Calculated properties

Task: estimate the DFT-r2SCAN result for a ZrAl3/4H-SiC(000-1) stack.
Answer: interfacial energy γ 1.86 J/m2

Q: What does r2SCAN with HSE06 band edges give for interstitial H in Sr(OH)2 (space group Pnma) (in the growth that favours it most)?
A: The midgap formation energy is 0.80 eV.

Q: What does r2SCAN+rVV10 give for K3Se6UV2 (space group C2/m)?
A: The mean atoms-in-molecules (AIM) basin volume for K is 20.8 Å^3, the mean atoms-in-molecules (AIM) basin volume for U is 20.4 Å^3, the mean atoms-in-molecules (AIM) basin volume for V is 12.0 Å^3 and the mean atoms-in-molecules (AIM) basin volume for Se is 32.8 Å^3.

Task: estimate the a hybrid's calculation of manganese's light (HSE06 ΔSCF on r2SCAN+U's structure, scaled to measurement) result for AlLiMg4O8Zn2 (space group I4/mmm).
Answer: photon energy of Mn(II) emission 1.53 eV

Task: estimate the DFT-r2SCAN result for CdHg11S12 (space group Pm) (remark: doubtful: it includes the strain energy of another functional's geometry).
Answer: mixing energy relative to CdS and HgS in the R3m structure 1.055 meV atom⁻¹

Q: What does DFT-HSE06 give for SnTaNbTe6 (space group Cm) (remark: doubtful: it includes the strain energy of another functional's geometry)?
A: The E_f is -0.36 eV/atom.

Q: What does r2SCAN+U give for ErFe3(BO3)4 (space group R32)?
A: The calculated density is 4.77 g/cm3 and the signed distance to the hull of all other phases (positive above) is 23 meV atom⁻¹.

Q: What does DFT-r2SCAN give for MgPdRhSn (space group F-43m)?
A: The 450 nm reflectance is 31 %, the 550 nm reflectance is 41 %, the 633 nm reflectance is 43 % and the 650 nm reflectance is 46 %.

Q: What does DFT-r2SCAN give for Ti13In3 (space group Amm2)?
A: The magnetization is 0.059 T and the spin polarization ratio at the Fermi level is 9 %.

Q: What does r2SCAN+U give for sarrabusite (Cl4CuO12Pb5Se4)?
A: The T_MFA is 35 K, the θCW is -35 K, the spin-wave bandwidth is 18 meV and the maximum magnon velocity is 15 km/s.

Q: What does DFT-r2SCAN give for AuSc2 (space group Pnma)?
A: The avg. Bader charge (Sc) is 1.49 e and the avg. Bader charge (Au) is -2.97 e.

Task: estimate the EV93 result for RhAl5Ir3 (space group Imm2) (on the lattice of RhCo5Ir3).
Answer: electronic density of states near the Fermi level (within about 0.2 eV) 0.366 states/eV per atom

Q: What does DFT-r2SCAN give for AsCuIn2S2 (space group I-4m2)?
A: The absorption cross section per unit volume of a small sphere in water from 400 to 700 nm is 6.3 μm²/μm³ and the absorption cross section per unit volume of a small sphere in water from 700 to 1350 nm is 2.9 μm²/μm³.

Q: What does DFT-r2SCAN give for As3La2PdPt4 (space group P-4m2)?
A: The E_f is -0.94 eV/atom.

Q: What does DFT-r2SCAN give for C7Mo2Sc5 (space group Cmmm)?
A: The λep⟨(ħω)²⟩ with the r²SCAN functional is 506 meV² and the r2SCAN logarithmically averaged phonon energy ħω_log is 36.1 meV.

Task: estimate the DFT-r2SCAN result for Ni8Sc3Zn5 (space group Pm-3m).
Answer: calculated density 7.48 g/cm3, cohesive energy per atom 3.90 eV/atom and density of states at the Fermi energy 0.615 per eV per atom

Task: estimate the r2SCAN+rVV10 result for SrCaTeSe (space group R3m) (at 300 K).
Answer: third- to second-order force ratio F3/F2 in percent at classical thermal displacements 19, four-phonon scattering as a percentage of all scattering of heat-carrying phonons 10 and percent of lattice heat conduction due to interband phonon tunneling 1

Q: What does DFT-HSE06 give for Be2BiCl8Cs (space group R-3)?
A: The calculated energy band gap is 4.64 eV.

Q: What does DFT-r2SCAN give for La4SbScSe2 (space group P2/m) (using the La4BiSbSe2 cell parameters)?
A: The bulk modulus is 50 GPa.

Q: What does DFT-r2SCAN give for CLa2Ru2Zn2 (space group C2/m)?
A: The elastic shear modulus is 32.1 GPa, the E-modulus is 85.5 GPa, the Poisson's ratio is 0.33, the calculated density is 7.69 g/cm3, the bulk modulus B is 84.9 GPa and the elastic anisotropy index Aᵁ is 1.3.

Q: What does DFT-r2SCAN give for Ba3NpTi2O9 (space group P-3m1)?
A: The volume per atom is 14.1 Å^3/atom.

Q: What does SG4 give for MoPtTiV (space group F-43m)?
A: The bulk modulus is 231 GPa.

Task: estimate the DFT-r2SCAN result for CaY2PdO6 (space group P21/c).
Answer: bulk modulus divided by modulus of rigidity 2.34, longitudinal sound velocity 6.44 km/s, vt 3.36 km/s, average acoustic velocity 3.76 km/s, Debye temperature 481 K and minimal lattice thermal conductivity (k_min) 1.4 W m⁻¹ K⁻¹

Task: estimate the DFT-r2SCAN result for UMn4P2 (space group P42/mnm).
Answer: DOS at EF 0.70 per eV per atom

Measurements on CSi (F-43m) find an electronic permittivity of 6.52 (3C, index squared extrapolated to zero photon energy, refractive index extrapolation).
Q: What does HSE06, on the structure from r2SCANh give for 3C-CSi?
A: The ε∞ (HSE06) is 6.37.

Task: estimate the DFT-PBEsol result for Cu2IrPt (space group Fm-3m).
Answer: frequency of the lowest Γ-point optical mode (negative values denote imaginary frequencies) 117.2 cm⁻¹

Q: What does r2SCAN+rVV10 give for Bi4GeS7 (space group P-3m1)?
A: The E(VB) − E(VB−1) is 0.01 eV.

Q: What does r2SCAN with HSE06 band edges give for a K dopant on a Ba site in B2BaO6Zr (space group R-3) (remark: further charges may be stable)?
A: The no. of unpaired e⁻ (charge 0) is 1 and the no. of unpaired e⁻ (charge -1) is 0.00.

Task: estimate the DFT-r2SCAN result for Ba4InPd3 (space group Pmm2).
Answer: average interband ε₂ between 800 and 2500 nm 21

Task: estimate the DFT-r2SCAN result for Hf2MgTi (space group P4/mmm).
Answer: ε′(633 nm) -4.6 and optical dielectric constant (imaginary part, 633 nm) 23

Task: estimate the DFT-r2SCAN result for Ni2S4Sr (space group P21/m).
Answer: avg. Bader charge (Sr) 1.56 e, avg. Bader charge (Ni) 0.53 e and avg. Bader charge (S) -0.66 e

Q: What does DFT-r2SCAN give for IrNi4Pt5 (space group P4/mmm)?
A: The maximum ρλ over the transport axes is 10.3 ×10⁻¹⁶ Ω m² and the spin polarization P of the electric current is -9 %.